DFT results

- MgNb2Ir3 [P4/mmm]: GGA-PBEsol basal-plane ρλ 6.501 10⁻¹⁶ Ω m², c-axis resistivity–mean free path product 10.35 10⁻¹⁶ Ω m², VRH Poisson's ratio 0.309, polycrystalline longitudinal elastic wave velocity vl 4.826 km/s, transverse acoustic velocity vT in polycrystalline form 2.538 km/s, ΘD (elastic) 339.7 K
- pyrite-type SiO2 [Pa-3]: LDA (remark: doubtful: it includes the strain energy of another functional's geometry) formation energy from the elements -2.81 eV atom⁻¹ [expt.: SiO2 (P3221): formation enthalpy -910.6 kJ/mol (298.15 K, CODATA key value)]
- Cd2Mg2O5SZn2 [C2]: GGA-PBEsol me* 0.16 mₑ
- Ba2ClCsS4Sn [P21/c]: LAK computed bandgap 3.30 eV [expt.: Ba2ClCsS4Sn (α, monoclinic): band gap 2.6 eV]
- YCuSnSe2S [Cmcm]: r2SCAN with spin–orbit coupling Seebeck coefficient Sa of the undoped material at 900 K -336 μV K⁻¹, undoped thermopower at 900 K with ∇T along b -256 μV K⁻¹, Sc (undoped, 900 K) -418 μV K⁻¹
- Cs2AgPbF6 [Fm-3m]: r²SCAN atomic volume 19.6 A^3/atom
- AuLiTe2Tl2 [Ibam]: r2SCAN+rVV10 per-atom electron population of the occupied Tl(6s) states 1.9, mean energy of the filled thallium 6s states measured from the valence band edge -5.20 eV, per-atom electron population of the occupied Tl(6p) states 1.1, per-atom electron population of the occupied Au(5d) states 9.8, mean energy of the filled gold 5d states measured from the valence band edge -3.82 eV, per-atom electron population of the occupied Te(5s) states 1.8
- Cs4La3Se8U [R-3m]: r2SCAN+rVV10 EFG Vzz (La) 4.63 ×10²¹ V/m², asymmetry parameter of the electric field gradient at La 0.08, size of the La NMR quadrupolar coupling CQ 23.1 MHz, position of the highest-frequency peak in the lanthanum NQR spectrum 4.94 MHz
- Ce3Rb4ScSe8 [R-3m]: r2SCAN+rVV10 computed bandgap 0.70 eV
- CeNp2Rb3S6 [C2/m]: r2SCAN+rVV10 E_hull 0.0 meV per atom, atomization energy per atom 4.92 eV atom⁻¹, ρ 5.09 g/cm^3
- MnO6Sr2Te [I4/m]: r²SCAN average on-site plus induced spin moment μs per Mn 4.94 μ_B
- K4Mo2O6S2·3H2O [C2/c]: r²SCAN upper limit of the phonon spectrum 3564 cm⁻¹, highest LO phonon frequency at Γ 3564 cm⁻¹, average phonon frequency 648 cm⁻¹, Debye temperature from the mean phonon frequency 1243 K, largest phonon band gap 1733 cm⁻¹, vibrational zero-point energy 120.5 meV per atom
- AgLaPtSn2 [P4/nmm]: r²SCAN worst-axis ρ0λ 29.5 ×10⁻¹⁶ Ω m²
- Ag2CdSiSe2S2 [Fmm2], at 300 K: r²SCAN lattice thermal conductivity along the a axis within a single 100 nm grain 0.53 W/m-K, intragrain lattice thermal conductivity along b for a grain size of 100 nm 0.55 W/m-K, phonon thermal conductivity in the c direction inside one 100 nm grain 0.36 W/m-K
- AlBa2GePd6 [C2/m]: r²SCAN abs. cross section per particle volume (small sphere in water, 400–700 nm) 18 μm²/μm³, abs. cross section per particle volume (small sphere in water, 700–1350 nm) 6.4 μm²/μm³
- Ti3Nb3Ge2Si [P-62m]: r²SCAN modulus of elasticity in shear 89.9 GPa, elastic modulus 230 GPa, Poisson ratio 0.28, ρ 6.77 g/cm^3, bulk modulus 172 GPa, universal anisotropy index (5G_V/GR + KV/KR − 6) 0.12